First-principles data

According to GGA-PBEsol, RePt3Fe4 in Fmm2, #42 (remark: not the ground state; doubtful) has a cell volume per atom of 12.9 Å^3/atom.

According to r²SCAN, ZrTiCo2Sb2 in Pm, #6 has a cell volume per atom of 17.7 Å^3/atom.

At the r²SCAN level, Fe2CuGe in P-3m1, #164 shows a cell volume per atom of 12.6 Å^3/atom.

At the r²SCAN level, Y2Sc2InN5 in C2 shows a cell volume per atom of 13.0 Å^3/atom.

According to r2SCAN+D3(BJ), IBrCl2 in P-1, #2 (at 2 gigapascals) has a cell volume per atom of 28.2 Å^3/atom.

According to r2SCAN+rVV10, Li2In2GeSe6 in Cc, #9 has a cell volume per atom of 25.8 Å^3/atom. When it is measured, the volume is 25.68 Å³/atom (296 K, diffraction).

According to r2SCAN+rVV10, C15H8F5NO3 in P21 has a cell volume per atom of 10.4 Å^3/atom.

At the r²SCAN level, AgHfVO5 in C2/c, #15 shows a cell volume per atom of 14.2 Å^3/atom.